## rhombohedral Sn3C (tin carbide) [R-3m, #166]
DFT-LDA results
density of states within about 0.2 eV of the Fermi level: 0.369 states/eV per atom

## tetragonal Ir-In compound Ir3In [I4/mmm, #139]
vdW-DF-cx results
density of states within about 0.2 eV of the Fermi level: 0.634 states/eV per atom
mean Fermi velocity: 2.610 10⁵ m/s

## tetragonal Ti-Al compound TiAl [P4/mmm, #123], with the lattice vectors of MnAl
r2SCAN meta-GGA results
density of states within about 0.2 eV of the Fermi level: 0.789 states/eV per atom
mean Fermi velocity: 3.587 10⁵ m/s

## full-Heusler Co2FeSi
HSE06 hybrid DFT results
density of states within about 0.2 eV of the Fermi level: 0.108 states/eV per atom
spin polarisation near the Fermi level: 100 %
largest spin moment on one atom: 3.212 μB
lab value: ordered moment = 2.6 μB (L2_1 full Heusler, for Fe, 300 K, XMCD at L2)

## trigonal AsS2 [P-3m1, #164]
MS0 results
density of states within about 0.2 eV of the Fermi level: 0.464 states/eV per atom
mean Fermi velocity: 4.725 10⁵ m/s

## hexagonal Ti-Sn compound Ti2Sn [P6_3/mmc, #194], uniaxial [11-20] strain of +1.5%
r2SCAN+rVV10 results
density of states within about 0.2 eV of the Fermi level: 0.476 states/eV per atom
energy relative to the unstrained cell: 2.308 meV/atom
uniaxial stress, positive in tension: 2.739 GPa

## tetragonal Sc2PdSi2 (scandium palladium silicide) [P4/mbm, #127], (100) slab, thickness t = 6.3 Å
DFT (PBEsol) results
density of states within about 0.2 eV of the Fermi level: 0.754 states/eV per atom

## tetragonal Ti4VN4 (titanium vanadium nitride) [I4/m, #87], (001) slab, thickness t = 8.4 Å
r2SCAN+D3(BJ) results
density of states within about 0.2 eV of the Fermi level: 0.460 states/eV per atom

## tetragonal Sc-Ru-Ga compound Sc5Ru4Ga [P4/mmm, #123], (101) slab, thickness t = 9.4 Å
DFT-LDA results
density of states within about 0.2 eV of the Fermi level: 0.822 states/eV per atom

## SnCoGe [F-43m]
HSE06 hybrid DFT results
density of states within about 0.2 eV of the Fermi level: 0.402 states/eV per atom
mean Fermi velocity: 7.602 10⁵ m/s

## tetragonal BeCdGe2Bi4 [I-4, #82]
r2SCAN meta-GGA results
density of states within about 0.2 eV of the Fermi level: 0.089 states/eV per atom

## tetragonal HfRu2B2 (hafnium ruthenium boride) [I4/mmm, #139], at 4 gigapascals
DFT-LDA results
density of states within about 0.2 eV of the Fermi level: 0.579 states/eV per atom

## orthorhombic Ru-Co-Ni compound Ru2Co2Ni3 [Cmmm, #65]
BEEF-vdW results
density of states within about 0.2 eV of the Fermi level: 1.466 states/eV per atom
spin polarisation near the Fermi level: -33.72 %
largest spin moment on one atom: 1.758 μB

## VPd [P4/mmm], (110) surface, 7.5 Å film
PBEsol+SOC results
density of states within about 0.2 eV of the Fermi level: 1.320 states/eV per atom
largest spin moment on one atom: 1.445 μB
largest orbital moment on one atom, in size: 0.021 μB

## AuCuIn2Bi4 [P3m1]
N12 results
density of states within about 0.2 eV of the Fermi level: 0.496 states/eV per atom

## orthorhombic Ta3ZnN (tantalum zinc nitride) [Cmcm, #63], at 4 gigapascals
HSE06 hybrid DFT results
density of states within about 0.2 eV of the Fermi level: 0.273 states/eV per atom